First-principles data

According to DFT-PBEsol, Ta₄FeP (P4/mcc, #124) has a volume per atom of 15.3 Å³ per atom. According to r2SCAN+rVV10, SrCaZnSbP (Cmc21) has a volume per atom of 27.1 Å³ per atom. According to r2SCAN+rVV10, Rb₃I₂Cl (P3̄m1, #164) has a volume per atom of 43.6 Å³ per atom. According to DFT-r2SCAN, Ca2H2O2ClBr (P3m1) has a volume per atom of 16.6 Å³ per atom. At the DFT-r2SCAN level, a statistically disordered mixed crystal of YMo₀.₇₅Mn₀.₂₅B₄ (Pbam, #55) shows a volume per atom of 10.4 Å³ per atom. According to DFT-r2SCAN, CrFeGe (Pnma, #62) has a volume per atom of 13.8 Å³ per atom. At the DFT-HSE06 level, SrMnP (P4/nmm) (at 4.5 GPa) (remark: doubtful: the cell isn't fully relaxed) shows a volume per atom of 20.8 Å³ per atom. According to HSEsol, HgGa₂P₃H₃Te (Cmc2₁, #36) has a volume per atom of 19.5 Å³ per atom. According to DFT-HSE06, VPdS₂ (P6̄m2, #187) has a volume per atom of 15.5 Å³ per atom. At the MACE-MPA-0 (machine-learned potential) level, Ba₂Cd₂P₂O (I4/mmm, #139) shows a volume per atom of 25.0 Å³ per atom. According to DFT-r2SCAN, Y₄PdSn₈ (Pmm2, #25) has a volume per atom of 25.6 Å³ per atom. At the r2SCAN+U+rVV10 level, RbPbVCl₆ (P312, #149) shows a volume per atom of 31.4 Å³ per atom. According to DFT-r2SCAN, AgScSeS (P3m1, #156) has a volume per atom of 22.4 Å³ per atom. According to DFT-HSE06, La₂ZnPtO₆ (C2/m, #12) has a volume per atom of 12.6 Å³ per atom. According to DFT-HSE06, Ga₄PAsSb₂ (Pmm2, #25) (ε_[010] = +1.5%, uniaxial) has a volume per atom of 25.3 Å³ per atom. According to DFT-r2SCAN, zinc chromate (ZnCrO₄) (Cmcm, #63) has a volume per atom of 11.9 Å³ per atom. At the DFT-r2SCAN level, Ti₅CuZn₂ (I4/mmm, #139) shows a volume per atom of 15.6 Å³ per atom. According to DFT (LDA), KAlSnO4 (I-4) (remark: doubtful: it relaxed to a cell whose proportions differ from the given one's by over 8%) has a volume per atom of 16.1 Å³ per atom. At the r2SCAN+U level, V₂MoO₆ (Cm, #8) shows a volume per atom of 13.7 Å³ per atom. At the HISS+SOC level, platinum(II) sulfide (PtS) (P4₂/m, #84) (under biaxial strain of +0.75% in the (001) plane) shows a volume per atom of 17.1 Å³ per atom. Experiment gives unstrained PtS (P42/mmc) a volume of 18.36 Å³/atom (diffraction). According to DFT-r2SCAN, Sr₂In₃Ge (Pmm2, #25) has a volume per atom of 30.6 Å³ per atom. At the DFT-r2SCAN level, WSi (P-6m2) shows a volume per atom of 14.8 Å³ per atom. At the SevenNet-0 (machine-learned potential) level, MgAg₂TeSe₄ (Imma, #74) shows a volume per atom of 23.2 Å³ per atom. According to r2SCAN-L, B2 NiTi (external pressure of 4 GPa) has a volume per atom of 13.2 Å³ per atom. When NiTi (P21/m) at ambient pressure is measured, the volume is 13.68 Å³/atom (diffraction). At the DFT-PBEsol level, ScAl₃N₄ (Amm2, #38) (external pressure of 10 GPa) shows a volume per atom of 10.9 Å³ per atom. At the PET-OMat-S+D3(BJ) (machine-learned potential) level, Ta₃NbO₁₀ (P1, #1) (ε_[100] = +1.5%, uniaxial) shows a volume per atom of 12.2 Å³ per atom. At the DFT-r2SCAN level, Li₂ScZn₄ (I4/mmm, #139) shows a volume per atom of 15.3 Å³ per atom. According to DFT-PBEsol, SrCa3Po4 (Pm-3m) has a volume per atom of 35.0 Å³ per atom. At the r2SCAN+rVV10 level, Cs₂PtCl₃F (Amm2, #38) shows a volume per atom of 31.3 Å³ per atom. At the r2SCAN+rVV10 level, Ti2CdBr4 (C2/m) shows a volume per atom of 27.7 Å³ per atom. At the DFT-r2SCAN level, SrPd₂GaAl (P4/nmm, #129) shows a volume per atom of 20.0 Å³ per atom. According to DFT-r2SCAN, Pt2CoSi (Fmmm) has a volume per atom of 13.4 Å³ per atom.